Simulation summary

Crystal, Space group, Case, Method, Result, expt.
Heusler Cu2MnSn, -, -, GGA-PBE, ρ 8.23 g cm⁻³; E_hull (compound itself excluded from the hull) 113 meV atom⁻¹; cohesive energy per atom 3.42 eV atom⁻¹; electronic density of states at the Fermi level N(E_F) 0.36 per eV per atom, -
orthorhombic SrAu, Cmcm, -, r²SCAN, heat of formation -0.82 eV atom⁻¹, -
Cs2AgInCl6 double perovskite, -, -, GGA-PBEsol, shear modulus (VRH average) 12.08 GPa; Young's modulus (Voigt–Reuss–Hill average) 32.23 GPa; elastic stiffness coefficient c11 50.28 GPa; elastic stiffness coefficient c12 23.52 GPa; elastic stiffness coefficient c44 11.28 GPa, -
wurtzite AlN, P6_3mc, at 8 GPa, revTPSS, V/N 10.1 A^3/atom, AlN (P63mc) at ambient pressure: volume = 10.43 Å³/atom (diffraction)
trigonal ordered GaP0.5As0.5, P3m1, on the lattice of Al2PAs, HSE06@PBE, theoretical band gap E_g 1.53 eV, "unstrained GaP0.5As0.5 (alloy, F-43m): band gap = 2.0 eV (300 K)"
orthorhombic ScW4B5, Cmcm, -, r²SCAN, ρ 13.06 g cm⁻³; cohesive energy per atom 7.16 eV atom⁻¹; electronic density of states at the Fermi level N(E_F) 0.35 per eV per atom, -
rhombohedral ordered Zn0.5Hg0.5S0.5Se0.5, R3m, -1% biaxial strain in the (0001) plane, GGA-PBEsol, ΔE vs. the undeformed cell 1.845 meV atom⁻¹; mean biaxial stress (tension positive) -1.068 GPa, -
rhombohedral ZnSiN2, R-3m, "+2% biaxial strain in the (11-20) plane, other dimensions held", GGA-PBEsol, theoretical smallest direct gap 2.518 eV, -